MgCaSi2P4 (I-4) / LDA (remark: doubtful) / mean electronic relative permittivity 10.04 / long-wavelength refractive index (mean over directions) 3.168
davemaoite (CaSiO3) (Pm-3m), ε_[001] = +1%, uniaxial / AK13 / mean electronic relative permittivity 3.483 / long-wavelength refractive index (mean over directions) 1.866 / birefringence (extraordinary less ordinary index) 0.005 [lab value: unstrained CaSiO3 (wollastonite, P-1): refractive index 1.61 (at 589 nm, anisotropic crystal), size of the birefringence 0.014 (single crystal, at 589 nm)]
Al2Ga2Sr2TeS7 (Cm) / PBEsol / mean electronic relative permittivity 5.530 / long-wavelength refractive index (mean over directions) 2.352
AuAgY2Ca2Te6 (Amm2), +2% biaxial strain in (001), no Poisson relaxation / r2SCAN (remark: doubtful) / mean electronic relative permittivity 8.655 / long-wavelength refractive index (mean over directions) 2.942
Y2La2O4TeSe (Amm2), biaxial ε∥ = +2%, (001) plane / GAM / mean electronic relative permittivity 7.050 / long-wavelength refractive index (mean over directions) 2.655
Ta2Ca2O7 (C2/m) / r²SCAN+D3(BJ) / mean electronic relative permittivity 3.217 / long-wavelength refractive index (mean over directions) 1.794
antifluorite Mg2C, biaxial ε∥ = +0.75%, (110) plane / AK13 / mean electronic relative permittivity 8.008 / long-wavelength refractive index (mean over directions) 2.830
CdCaH2O2F2 (Pm) / PBEsol / mean electronic relative permittivity 2.793 / long-wavelength refractive index (mean over directions) 1.671
GaTlLi2Te4 (I-4), ε_[001] = +2%, uniaxial / PBEsol (remark: doubtful) / mean electronic relative permittivity 9.096 / long-wavelength refractive index (mean over directions) 3.016
La2Ba2O2Se2S (C2/m) / PBEsol / mean electronic relative permittivity 5.570 / long-wavelength refractive index (mean over directions) 2.360
Ga2Rb2Br5Cl (P1) / r2SCAN / mean electronic relative permittivity 2.809 / long-wavelength refractive index (mean over directions) 1.676
La2SeSPo (Cm) / PBEsol / mean electronic relative permittivity 8.600 / long-wavelength refractive index (mean over directions) 2.933
Rb2Cs2OBr2 (I4/mmm) / r2SCAN / mean electronic relative permittivity 2.651 / long-wavelength refractive index (mean over directions) 1.628
BaAl2O4 (Ama2) / AK13 / mean electronic relative permittivity 2.713 / long-wavelength refractive index (mean over directions) 1.647 [lab value: BaAl2O4 (P63): refractive index 1.683 (at 589 nm)]
HgZn4Te5 (I-4) / PBEsol (remark: doubtful) / mean electronic relative permittivity 10.20 / long-wavelength refractive index (mean over directions) 3.193
Mg2NaRbP2 (P4mm) / PBEsol (remark: doubtful) / mean electronic relative permittivity 6.685 / long-wavelength refractive index (mean over directions) 2.586
cubic TaKO3, [001]–[110] shear strain: +5.4% / LDA / mean electronic relative permittivity 5.551 / long-wavelength refractive index (mean over directions) 2.356 [lab value: unstrained TaKO3 (Pm-3m): electronic permittivity 4.3 (single crystal, infrared reflectivity), refractive index 2.216 (single crystal)]
ordered Hf0.5Ti0.5O2 (P-421m) / PBEsol / mean electronic relative permittivity 6.154 / long-wavelength refractive index (mean over directions) 2.481 / birefringence (extraordinary less ordinary index) 0.141 [lab value: Hf0.5Ti0.5O2 (orthorhombic, Pbcn): refractive index 2.2 (film, at 550 nm, annealed, XPS Hf:Ti 0.38:0.62)]
PbBeN2 (I-42d) / HLE16 (remark: doubtful) / mean electronic relative permittivity 8.901 / long-wavelength refractive index (mean over directions) 2.983
CsClF2 (Pnnm) / PBEsol / mean electronic relative permittivity 2.252 / long-wavelength refractive index (mean over directions) 1.501
Cd3MgS3Se (P3m1), at 1 gigapascals / SG4 (remark: doubtful) / mean electronic relative permittivity 5.827 / long-wavelength refractive index (mean over directions) 2.414
In2YCsBr5Cl (P1) / PBEsol / mean electronic relative permittivity 3.803 / long-wavelength refractive index (mean over directions) 1.950
Ga2In2LuN5 (Imm2) / PBEsol (remark: doubtful: two programs disagree under PBEsol) / mean electronic relative permittivity 7.600 / long-wavelength refractive index (mean over directions) 2.757
NbTaMg4N6 (C2) / PBEsol / mean electronic relative permittivity 8.890 / long-wavelength refractive index (mean over directions) 2.982
Ga2Al2GeO8 (C2/m) / r2SCAN / mean electronic relative permittivity 3.298 / long-wavelength refractive index (mean over directions) 1.816
CdS (P63mc), at 10 gigapascals / r2SCAN / mean electronic relative permittivity 5.463 / long-wavelength refractive index (mean over directions) 2.337 [lab value: CdS (hexagonal, P63mc) at ambient pressure: electronic permittivity 5.3 (298 K); CdS (phase not stated) at ambient pressure: refractive index 2.5 (average over directions)]
Cu2S3 (Fdd2) / PBEsol (remark: doubtful) / mean electronic relative permittivity 15.82 / long-wavelength refractive index (mean over directions) 3.978
TlHI2 (I4/mcm) / PBEsol / mean electronic relative permittivity 6.064 / long-wavelength refractive index (mean over directions) 2.463
SnTlAgCl6 (P312) / r2SCAN / mean electronic relative permittivity 3.252 / long-wavelength refractive index (mean over directions) 1.803
HfZrO4 (I41/a), +1% biaxial strain in the (001) plane / PBEsol / mean electronic relative permittivity 5.378 / long-wavelength refractive index (mean over directions) 2.319 / birefringence (extraordinary less ordinary index) -0.140
BaB2HfO6 (R-3) / AK13 / mean electronic relative permittivity 3.016 / long-wavelength refractive index (mean over directions) 1.737 / birefringence (extraordinary less ordinary index) -0.140
NbTaIn2O8 (P2) / N12 / mean electronic relative permittivity 4.909 / long-wavelength refractive index (mean over directions) 2.216